RbBC7 [Ama2] / r²SCAN+rVV10 / ΔE_f: -0.12 eV atom⁻¹
amorphous Ti0.6P0.4O2.2 on GaN / r²SCAN with hybrid band edges (remark: a learned potential made the glass) / valence band offset (VBO, barrier for holes): 1.369 eV
defect chalcopyrite CdIn₂Te₄, pressure: 3 GPa / DFT-PBEsol / cell volume per atom: 31.6 Å³/atom [measured: CdIn2Te4 (I-4) at ambient pressure: volume 34.10 Å³/atom (diffraction)]
interface between Pt₃Sn (111) and CaSnO₃ (001) / r²SCAN+rVV10 / interfacial separation: 1.79 Å
a-La₀.₆₂Si₀.₂₃Hf₀.₀₉Al₀.₀₆O₁.₆₆ / r²SCAN+rVV10 (remark: a learned potential made the glass) / c_v (harmonic, 500 K): 0.432 kJ/(kg K) / c_v (harmonic, 600 K): 0.447 kJ/(kg K)
HfZrTiNi3PdAs4 [Pm] / DFT (r2SCAN) / cell volume per atom: 16.0 Å³/atom
L12 Ni3Ge [Pm-3m], -3% biaxial strain in the (111) plane / hybrid DFT (HSE06) (remark: doubtful: the average over energy may be far from the value at the Fermi level itself, and can even change the other way) / DOS near E_F (about ±0.2 eV): 0.332 states/eV per atom
monoclinic V₅O₁₂ [P2₁/c] / r²SCAN+U shifted to the HSE06 gap / n(589 nm) at 8° from c: 2.29 / refractive index n_b at 589 nm: 2.77 / n(589 nm) nearly ⊥ bc: 2.77